* BaMn2Sb2 in I4/mmm: MS2 atomic volume 27.0 Å³/atom
* CaRaSi in P4/nmm: r2SCAN atomic volume 35.4 Å³/atom
* InO4V in Pbcn: r2SCAN atomic volume 11.3 Å³/atom; vs measured: InO4V (Cmcm): volume 13.53 Å³/atom (diffraction)
* C9H13N3O3 in P-1: r2SCAN+rVV10 atomic volume 8.4 Å³/atom